First-principles data

We ran r²SCAN, with polar phonons by Feynman's polaron on SbF₃ (Ama2) and found that its mass of the electrons' large polaron is 6.180 mₑ.

We ran DFT-PBE on A15 W (no spin) and found that its energy of formation is 0.1 eV/atom.

We ran r²SCAN+D4 on N₂H₂O₇Br₂ (C2) (no spin) and found that its energy of formation is -0.3 eV/atom.

We ran DFT-r2SCAN on BaPbMo₂O₈ (I4̄) and found that its electronic permittivity by r2SCAN is 4.08.

We ran an optimally tuned hybrid (PBE-based, with a spin-orbit correction) on GaGeP (Pmn21) and found that its calculated excess of the least direct gap over the band gap, by the optimally tuned hybrid is 0.15 eV.

When BaMgS₄ (P4/nbm) is calculated with DFT-r2SCAN, the net moment is 0.0 μB/atom.

When an ultrathin sheet of Sc₂Sb₂S₃Te₃ (Cm) (2 layers) is calculated with PBE+D3(BJ), the cleavage energy is 0.4 J/m2.

When the (110) surface of ScVSi₄ (F222) (6.3 Å film) is calculated with DFT-PBE, the density of states within about 0.2 eV of the Fermi level is 0.487 states/eV per atom.

We ran DFT-r2SCAN on RuSi₃As₃ (Cm) and found that its density is 5.26 g/cm³, its energy above competing phases is 131 meV/atom, its cohesive energy is 4.30 eV/atom and its states at Fermi level is 0.60 per eV per atom.

When Pt₂HgBi (P6̄m2) is calculated with DFT-r2SCAN, the energy of formation is -0.2 eV/atom.

We ran DFT-PBEsol on β-NaN₃ and found that its hole mass (harmonic mean over directions) is 2.232 m_e, its elastic constant C11 is 34.88 GPa, its elastic constant C12 is 12.61 GPa, its elastic constant C13 is 20.33 GPa and its elastic constant C33 is 96.11 GPa.

We ran DFT-PBE on galena (PbS) (Fm-3m) (+3% biaxial strain in the (001) plane) and found that its energy relative to the unstrained cell is 18.23 meV/atom and its mean in-plane stress, positive in tension is 3.371 GPa.

We ran DFT-r2SCAN on MnCrS₂ (C2/m) and found that its density is 4.16 g/cm³, its energy above competing phases is 72 meV/atom, its cohesive energy is 4.10 eV/atom and its states at Fermi level is 0.06 per eV per atom.

We ran DFT-r2SCAN on BaCaNb₄O₈ (Pma2) and found that its volume is 13 Å³/atom.

When Ga₉Pb₂Bi₉ (R3m) is calculated with DFT-r2SCAN, the net moment is 0.0 μB/atom.

When LiCuS (P63/mmc) is calculated with DFT-HSE06, the calculated smallest direct gap is 1.761 eV.

We ran r²SCAN+D4 on HgBrF (P3̄m1) and found that its density is 5.94 g/cm³ and its energy above competing phases is 81 meV/atom.

When half-Heusler TiCoSb (at 4 GPa) is calculated with DFT-r2SCAN, the lowest optical phonon at the zone centre (negative if imaginary) is 247.0 cm⁻¹.

We ran r²SCAN+rVV10 on RbLa₂I₅ (I4/mcm) and found that its energy of formation is -1.6 eV/atom.

When HgB2O3F2 (Cmc21) is calculated with r²SCAN+rVV10, the net moment is 0.0 μB/atom.

When PrPd₂Hg₄Tl₃ (I4/mmm) is calculated with PBEsol, at 300 K with vibrations, the volume at 300 K with vibrations by PBEsol is 24.01 Å³ per atom.

When AlBN₂ (Cm) (-1% biaxial strain in the (001) plane) is calculated with DFT (LDA), the energy relative to the unstrained cell is 3.013 meV/atom and the mean in-plane stress, positive in tension is -5.620 GPa.

We ran LAK on ZrTiC (R3m) (remark: doubtful: it includes the strain energy of another functional's geometry) and found that its energy of formation is -0.7 eV/atom.

We ran DFT-r2SCAN on Ra3MoO6 (C2/m) and found that its density is 8.03 g/cm³, its energy above competing phases is 6 meV/atom and its cohesive energy is 5.37 eV/atom.

When In2PSb (R-3m) is calculated with DFT-PBEsol, the phonon-limited resistivity at 300 K is 33 μΩ cm.

We ran DFT-r2SCAN on ScAl₂N₃ (I4̄m2) and found that its calculated smallest direct gap is 2.889 eV.

When Lu₂HgS₄ (Fd3̄m) is calculated with r²SCAN+rVV10, the energy of formation is -1.7 eV/atom.

We ran r²SCAN+U on MnF4 (I41md) and found that its net moment is 0.6 μB/atom.

We ran DFT-PBEsol on LuPd2Si2 (I4/mmm) and found that its elastic constant C33 is 245.7 GPa, its elastic constant C44 is 65.60 GPa, its Poisson's ratio (Hill average) is 0.342, its longitudinal speed of sound in a polycrystal is 4.902 km/s, its transverse speed of sound in a polycrystal is 2.403 km/s and its elastic Debye temperature is 317.2 K.

When Li₂PtH₄ (P4₂/mnm) is calculated with r²SCAN+rVV10, the volume is 9 Å³/atom.

In the lab, InN (P63mc) shows a volume of 15.39 Å³/atom (diffraction). When rocksalt InN (Fm3̄m) is calculated with DFT-PBEsol, the volume is 12 Å³/atom.

When Mg₃Rh₈Tl₄Sn₃ (I4/mmm) is calculated with DFT-r2SCAN, the elongation of the equilibrium shape is 1, the flatness of the equilibrium shape is 2.71, the share of the equilibrium shape on its main form of face is 55 %, the mean surface energy of the equilibrium shape is 0.74 J/m², the formation energy of a 5 nm particle is -0.298 eV per atom and the sphericity of the equilibrium shape is 0.77.